First-principles data

formula; symmetry; system; theory; remark; result; expt.
Ru2TiSi; Fm-3m; -; r2SCAN; -; atomic volume 13 Å³/atom; -
RbSnF3; R3m; -; an independent-particle absorption spectrum (r2SCAN+rVV10, shifted to HSE06's gap); -; "high-frequency dielectric constant ε_∞ in the independent-particle approximation 2.75; spread of the absorption onset energy E_onset between polarisations 0.26 eV; calculated energy of the absorption threshold above the fundamental gap 0.07 eV"; -
Fe2Co3Ga; P4/mmm; -; PET-OMat-S (machine-learned potential); -; atomic volume 12 Å³/atom; -
ZnSnSb2; I-42d; -; r2SCAN; -; calculated lowest direct bandgap 0.18 eV; band gap = 0.4 eV (chalcopyrite)
Cu3In2AlO6; -; thin film exposing the (100) face, approximately 14 Å thick, indexed in the ordered unit cell, with Se on the outermost O sites; PBE; doubtful: so small a gap may close between the k-points; calculated band gap 0.0 eV; -
CoPd3Sn4; Pm; -; r2SCAN; -; "mass per unit volume 9.38 g/cm3; formation energy ΔE_cp relative to the most competing phases 45 meV atom⁻¹; cohesive energy (E_coh) 4.09 eV/atom; DOS at E_F 0.23 per eV per atom"; -
Li2BiInS4; P2/c; -; r2SCAN; -; "Fröhlich coupling constant for holes 1.73; binding energy of the large hole polaron 61.5 meV; m_pol* (large hole polaron) 1.094 m_0; high-frequency dielectric constant ε_∞ used in the polaron model 9.19; ε_static (polaron model input) 72.5; average LO phonon energy 35 meV"; -
monazite neodymium vanadate; -; -; r2SCAN; -; "elastic shear modulus 46.6 GPa; E 123 GPa"; -
NbI2Cl3; C222_1; -; HSE06; -; calculated band gap 1.8 eV; -
wurtzite AlN; P63mc; at 15 GPa; GW (G₀W₀@PBE); -; calculated lowest direct bandgap 6.279 eV; AlN (wurtzite, P63mc) at ambient pressure: band gap = 6.2 eV (298 K)
Ba3FeN3; P6_3/m; -; r2SCAN; -; ΔE_f -0.7 eV/atom; -
beryllium; P6_3/mmc; -; PBEsol; -; "elastic constant C44 165.4 GPa; Voigt-Reuss-Hill Poisson ratio ν_VRH 0.053; longitudinal sound velocity v_l (polycrystalline) 13.27 km s⁻¹; transverse wave speed c_T in a polycrystalline solid 9.118 km s⁻¹; Debye temperature derived from elastic moduli 1487 K"; C44 = 162.2 GPa (single crystal, 300 K), Poisson's ratio = 0.032 (polycrystal, 295 K), longitudinal speed of sound = 12.89 km/s (polycrystal, 295 K), transverse speed of sound = 8.97 km/s (polycrystal, sintered), Debye temperature = 1440 K (calorimetric, low-temperature limit)